Computed values

Crystal & Symmetry & System & Functional & Remark & Result & lab value \\
\hline
LaGdNi4Ga2 & P-6m2 & at p = 4 GPa & DFT-PBEsol & - & lattice parameter along the a axis 4.097 angstrom; c-axis length 8.922 angstrom; density 8.584 g/cm^3; nearest-neighbor distance averaged over all atoms 2.499 angstrom; distance from gadolinium to the closest atom in its first coordination shell 2.673 angstrom; first-shell Gd bond distance (max.) 3.180 angstrom & - \\
trigonal elemental selenium & - & substitutional Al impurity, 5.56% Al-doped & r²SCAN+D3(BJ) & - & lattice parameter along the a axis 4.170 angstrom; c-axis length 5.029 angstrom; average distance from the dopant site to its 2 nearest neighbors 2.494 angstrom; change in average atomic volume -7.400 % & - \\
AgCu4NiSn2 & Pm & biaxially strained by +1% in the (010) plane & DFT (r2SCAN) & - & lattice parameter along the a axis 5.542 angstrom; b 4.298 angstrom; c-axis length 5.586 angstrom; density 9.247 g/cm^3; nearest-neighbor distance averaged over all atoms 2.603 angstrom; distance from silver to the closest atom in its first coordination shell 2.638 angstrom & - \\
InGaAl2N4 & R3m & - & DFT (r2SCAN) & - & lattice parameter along the a axis 3.216 angstrom; c-axis length 31.86 angstrom; density 5.142 g/cm^3; nearest-neighbor distance averaged over all atoms 1.923 angstrom & - \\
Ga2AlNAs2 & I-4m2 & - & DFT (r2SCAN) & - & lattice parameter along the a axis 3.748 angstrom; c-axis length 15.75 angstrom; density 4.956 g/cm^3; nearest-neighbor distance averaged over all atoms 2.249 angstrom; distance from nitrogen to the closest atom in its first coordination shell 2.104 angstrom; first-shell N bond distance (max.) 2.104 angstrom & - \\
Ti3CrCN & Amm2 & ↑↑↓ spin order & DFT-PBEsol & - & lattice parameter along the a axis 2.985 angstrom; b 6.993 angstrom; c-axis length 6.670 angstrom; density 5.285 g/cm^3; nearest-neighbor distance averaged over all atoms 1.995 angstrom & - \\
Sc2Te3 (scandium sesquitelluride) & Fddd & - & hybrid DFT (HSE06) & - & lattice parameter along the a axis 8.305 angstrom; b 11.71 angstrom; c-axis length 24.78 angstrom; density 5.213 g/cm^3; nearest-neighbor distance averaged over all atoms 2.902 angstrom; minimum atomic pair distance r_min 2.898 angstrom & a = 8.222, b = 11.629, c = 24.608 Å (298 K, diffraction, on the paper's own axes); Sc2Te3 (phase not stated): density = 5.29 g/cm³ \\
CoNb2O6 (cobalt(II) niobate) & Pbcn & - & DFT (r2SCAN) & - & lattice parameter along the a axis 14.108 angstrom; b 5.724 angstrom; c-axis length 5.032 angstrom & a = 14.148, b = 5.712, c = 5.045 Å (diffraction, on the paper's own axes) \\
PtNb2S6 & C2/m & at 2 GPa & r²SCAN+rVV10 & - & lattice parameter along the a axis 11.53 angstrom; b 3.258 angstrom; c-axis length 9.788 angstrom; density 5.698 g/cm^3; nearest-neighbor distance averaged over all atoms 2.394 angstrom; mean distance between the sulfur site and the 3 closest atoms 2.461 angstrom & - \\
AgRu & P4/mmm & - & DFT-PBEsol & - & lattice parameter along the a axis 2.618 angstrom; c-axis length 4.359 angstrom; density 11.61 g/cm^3; nearest-neighbor distance averaged over all atoms 2.618 angstrom; closest interatomic contact involving ruthenium 2.618 angstrom & - \\
ZrTi3N4 & I4/mmm & - & DFT (r2SCAN) & - & lattice parameter along the a axis 4.349 angstrom; c-axis length 8.644 angstrom; density 5.908 g/cm^3; nearest-neighbor distance averaged over all atoms 2.142 angstrom; minimum atomic pair distance r_min 2.106 angstrom & - \\
Bi2Ge3O9 & P6_3/m & - & r²SCAN+D3(BJ) & - & lattice parameter along the a axis 6.966 angstrom; c-axis length 9.829 angstrom & a = 7.006, c = 9.786 Å (diffraction) \\
TiPdGe & Pnma & under uniaxial strain of -0.5% in the [001] direction & DFT (r2SCAN) & - & lattice parameter along the a axis 6.407 angstrom; b 3.854 angstrom; c-axis length 7.517 angstrom; density 8.120 g/cm^3; nearest-neighbor distance averaged over all atoms 2.521 angstrom; distance from titanium to the closest atom in its first coordination shell 2.658 angstrom & TiPdGe (Pnma): a = 6.371, b = 3.857, c = 7.537 Å (X-ray diffraction, on the paper's own axes) \\
V3MnIr4 & Cmmm & Co incorporated on the Ir sublattice (site 2 of 2), 1 in every 16 substituted & DFT-PBEsol & doubtful & lattice parameter along the a axis 7.203 angstrom; b 7.652 angstrom; c-axis length 3.811 angstrom; average distance from the dopant site to its 12 nearest neighbors 2.603 angstrom; change in average atomic volume -1.000 % & - \\
PuB12 (plutonium dodecaboride) & Fm-3m & - & DFT-PBEsol & - & lattice parameter along the a axis 7.417 angstrom; density 6.085 g/cm^3; nearest-neighbor distance averaged over all atoms 1.778 angstrom & a = 7.484 Å (fcc), density = 5.842 g/cm³ (fcc) \\
wurtzite-derived Mg2SbN3 & Cmc2_1 & - & DFT (r2SCAN) & - & lattice parameter along the a axis 10.25 angstrom; b 5.894 angstrom; c-axis length 5.357 angstrom; density 4.357 g/cm^3; nearest-neighbor distance averaged over all atoms 2.008 angstrom & - \\